Computed values

crystal; symmetry; theory; isotropic shear modulus [GPa]; isotropic Young's modulus [GPa]; isotropic Poisson's ratio; elastic constant C11 [GPa]; elastic constant C12 [GPa]; elastic constant C13 [GPa]; measured
mullite-type BiMn2O5; -; BLYP; 64.7; 164; 0.270; 139; 90.4; 61.6; -
CeAl2; Fd-3m; revPBE; 48.8; 118; 0.214; 148; 29.9; 29.9; Poisson's ratio = 0.168
Ni2SiO4 spinel; -; rVV10; 87.9; 230; 0.309; 325; 138; 138; "shear modulus = 106 GPa (spinel, single crystal, 298 K), C11 = 366 GPa (spinel, single crystal, 298 K), C12 = 155 GPa (single crystal, 293 K, Brillouin spectroscopy); Ni2SiO4 (olivine, Pnma): Poisson's ratio = 0.29 (single crystal, 298 K, Hill average of single-crystal constants, Brillouin scattering)"
β-GaS; P63/mmc; r2SCANh; 17.1; 42.2; 0.229; 120; 30.5; 5.0; C11 = 155 GPa (β, neutron scattering), C12 = 33.4 GPa (Brillouin scattering by Polian et al.), C13 = 15 GPa (295 K, ultrasound)
zinc-blende ZnS; F-43m; r2SCAN+rVV10; 35.3; 92.6; 0.310; 110; 67.3; 67.3; shear modulus = 31.2 GPa (β), Young's modulus = 75 GPa (zincblende), Poisson's ratio = 0.32 (β), C11 = 104.62 GPa (β, single crystal), C12 = 62.7 GPa (zinc blende)
LaPdBi; #216; PBE; 31.9; 83.2; 0.302; 122; 44.0; 44.0; Young's modulus = 83 GPa (half-Heusler, polycrystal, spark plasma sintered, PEM)
sursassite Mn2Al3Si3O11(OH)3; -; revPBE; 66.1; 166; 0.257; 181; 74.4; 69.3; -
tetragonal WSi2; I4/mmm; MS2; 202; 471; 0.166; 446; 128; 98.8; shear modulus = 204 GPa, Young's modulus = 438 GPa (tetragonal), Poisson's ratio = 0.14, C11 = 442.8 GPa, C12 = 121.7 GPa, C13 = 81 GPa
LaPO4; P21/c; HSE06+D3; 57.4; 149; 0.296; 265; 74.6; 71.6; shear modulus = 52 GPa (monazite), Young's modulus = 133 GPa (polycrystal), Poisson's ratio = 0.28 (monazite)
Mg2Pb; #225; r2SCAN+D3; 34.4; 82.1; 0.191; 83.3; 24.8; 24.8; shear modulus = 28.3 GPa, Young's modulus = 68.2 GPa, Poisson's ratio = 0.21, C11 = 71.7 GPa, C12 = 22.1 GPa
rock-salt SrTe; Fm-3m; r²SCAN; 22.5; 55.6; 0.236; 82.6; 11.2; 11.2; -
BaMn2P2; #139; MS2; 38.0; 92.8; 0.221; 122; 16.8; 31.8; -